crystal	symmetry	system	theory	remark	result	measured
Ga₅N₃As₂	R3m	keeping the Ga₅N₃P₂ lattice	r²SCAN	-	average nearest-neighbor distance ⟨d_NN⟩ 2.039 Å; mean bond length between the As site and its 4 nearest neighbours 2.296 Å	-
Ga₃Au₂Sr₃	Cmcm	-	r²SCAN	-	ΔE_f -0.6 eV per atom	-
Mo₂TmNaO₈	I4̄	-	r²SCAN	-	n-type DOS effective mass 4.0 m_e; effective density of states in the conduction band at 300 K 2e+20 cm⁻³; energy separation to the next conduction band 0.43 eV; effective mass of holes 3.3 m_e; m*_DOS,h 6.9 m_e; effective density of states in the valence band at 300 K 4.5e+20 cm⁻³	-
glassy Al₀.₆₆Si₀.₃₄O₀.₈N₀.₅₈	-	-	r²SCAN with HSE06's shift	a learned potential made the glass	calculated Tauc gap 4.780 eV; index of refraction at 633 nm 1.818	-
PbS	P2₁/m	-	r²SCAN+rVV10	-	bulk modulus divided by modulus of rigidity 2.42; P-wave velocity V_P 2.45 km/s; transverse elastic wave velocity v_t 1.27 km/s; mean sound speed 1.42 km/s; Debye temperature θ_D 137 K; amorphous limit of the lattice thermal conductivity 0.29 W/m·K	PbS (Fm-3m): longitudinal speed of sound 3.75 km/s (298 K), mean speed of sound 2.128 km/s; PbS (cubic, Fm-3m): transverse speed of sound 1840 m/s, or 1.84 km/s (298 K); PbS (rock salt, Fm-3m): Debye temperature 229 K (300 K)
Ir₂RhLa	R3̄m	-	r²SCAN	-	unscreened plasma energy of the conduction electrons 3.28 eV; lowest unscreened intraband plasma energy over electric-field directions 3.07 eV; lowest plasmon frequency 10.62 eV; −Re(ε)/Im(ε) at a wavelength of 633 nm 0.17; solar absorptance α_s (opaque) 35 %; VLT (10 nm film) 15 %	-
CoPd3O6	Cmmm	-	HSE	-	calculated lowest direct bandgap 1.29 eV	-
LaCo3Ga2	P6/mmm	-	r²SCAN	-	maximum spin moment within an atomic sphere 1.81 Bohr magnetons	-
FeBaSi₄O₁₀	P4/nmm	-	r²SCAN+U	-	shortest Si–O bond length 1.58 Å; shortest Fe–O bond length 1.98 Å; shortest Ba–O bond length 2.89 Å	-
InSbO₃	R3̄	2D sheet, layer count 3	PBEsol+D3	-	calculated direct band gap 3.041 eV	-
cubic TiN(100)/hexagonal Ta₄AlC₃(0001), lattice match 2	-	-	r²SCAN+rVV10	-	work of interfacial separation 2.53 J/m^2; shortest interatomic distance across the interface 2.21 Å; work function difference (TiN minus Ta₄AlC₃) -2.08 eV	-
cubic TbHg(100)/cubic ZnSe(100)	-	-	r²SCAN+rVV10	-	shortest interatomic distance across the interface 2.72 Å; interface dipole (ID) -2.42 eV	-
Ag2MnO2(PO4)	C2/m	-	r²SCAN+U	-	electronic DOS at the Fermi energy 0.19 per eV per atom	-
Y2NiCu3Al4	P-4m2	-	r²SCAN	-	N_4d(E_F) of Y in states/(eV·Y atom) 0.92; N_3d(E_F) of Ni in states/(eV·Ni atom) 0.66; N_3d(E_F) of Cu in states/(eV·Cu atom) 0.11; N_3p(E_F) of Al in states/(eV·Al atom) 0.45	-
C₁₆H₁₄FeN₆S₄ (1 0 1̄)	P1̄	S-terminated, with S (out of CS), C (out of CS), H, C and H₃N beneath	r²SCAN+rVV10	-	E − E_VBM of occupied surface states 0.13 eV; half the trace of the surface stress tensor (tensile positive) -0.1 N/m	-
orthorhombic AlGaN₂(100) [wurtzite (11-20)]/orthorhombic Si₂N₂O(100), lattice match 3	-	-	r²SCAN+rVV10	-	shortest interatomic distance across the interface 1.76 Å	-